First-principles data

When tetragonal BaPd2Au4 (space group I4/mmm) is calculated with r2SCAN+SOC, the volume is 19.9 Å³ per atom. When Zr at the In position in ZB indium arsenide is calculated with hybrid DFT (HSE06) (remark: further charges may be stable), the transition level above valence band (+1/0) is 0.43 eV and the transition level below conduction band (+1/0) is 0.00 eV. When Br_i diffusion in C (carbon) (diamond-cubic, q = +1) is calculated with RPA+ on HSE06's orbitals (remark: not checked against measurements), the migration barrier (in all three dimensions) is 5.44 eV. Measurements on unstrained TiC (Fm-3m) find a volume of 10.13 Å³/atom (diffraction). We ran PET-OMat-S (machine-learned potential) on rock-salt TiC (space group Fm-3m) (+1.5% uniaxial strain along [110]) and found that its volume is 10.3 Å³ per atom.